Simulation summary

When MnIn₂F₄ [I4/mmm, tetragonal] is calculated with r2SCAN+U, the VB1–VB2 splitting in the spin channel of the VBM is 0.27 eV. We ran HSE12s on a film, in (001) orientation, of MgPd₂As (≈8-Å-thick layer, indices in the ordered crystal's lattice basis) and found that its vacuum work function is 4.58 eV. When a (1 1 1)-oriented surface of Nb₄Fe₂N [Fd3̄m, cubic] (3 Nb termination above NbN₃) is calculated with r2SCAN meta-GGA, the vacuum work function is 3.69 eV. We ran HSE06 hybrid DFT on NaClF₆ [R3̄, rhombohedral] and found that its calculated energy gap is 4.17 eV. We ran r2SCAN meta-GGA on L12 LuPt3 [Pm-3m] and found that its ħω_p is 4.93 eV, its rms electron group velocity at EF is 4.46 ×10⁵ m/s and its resistivity–mean free path product (ρλ) is 10.4 ×10⁻¹⁶ Ω m². We ran r2SCAN+rVV10 on CsGdTe₄ [P4/nbm, tetragonal] (300 K) and found that its κL ∥ a (within one 100 nm grain) is 1.0 W/mK, its lattice thermal conductivity along the b axis within a single 100 nm grain is 1.0 W/mK and its κL ∥ c (within one 100 nm grain) is 0.44 W/mK. We ran r2SCAN meta-GGA on B2 NiSi [Pm-3m] and found that its incompressibility is 201 GPa. As measured, NiSi (Pnma) has a bulk modulus of 165 GPa (powder, 300 K, synchrotron X-ray diffraction in a diamond anvil cell). When Mg₂TaMoO₆ [R3, rhombohedral] is calculated with HSE06 hybrid DFT, the magnitude of the largest Mo magnetic moment within atomic spheres is 1.71 μ_B. When Ag₄Zn [I4/mmm, tetragonal] is calculated with r2SCAN meta-GGA, the electron occupation of the 4d subshell per silver atom is 9.9, the occupied Ag 4d band center relative to the Fermi level is -4.94 eV, the electron occupation of the 3d subshell per zinc atom is 10 and the occupied Zn 3d band center relative to the Fermi level is -7.82 eV. We ran r2SCAN with HSE06 band edges on the F_S defect in zinc thiogallate (ZnGa₂S₄) [P4̄2m, tetragonal] (at the chemical potential limit most favorable to the defect) (remark: further charges may be stable) and found that its ΔEf(q = +1) with the Fermi energy at the VBM is -0.48 eV, its ΔEf(q = 0) with the Fermi energy at the VBM is 1.84 eV and its ΔEf(q = -1) with the Fermi energy at the VBM is 4.03 eV. When Sc₆AsSe₂S₃ [C2/m, monoclinic] is calculated with r2SCAN meta-GGA (remark: metallic, and in good metals electrons carry most of the heat), the bulk-to-shear modulus ratio is 1.71, the longitudinal acoustic velocity is 6.26 km/s, the shear wave velocity is 3.59 km/s, the average speed of sound is 3.98 km/s, the Debye temperature TD is 444 K and the κph,min is 1.0 W/mK. We ran r2SCAN meta-GGA on Sc₂IrPt₃Ge₄ [P4̄m2, tetragonal] and found that its formation energy is -0.76 eV/atom.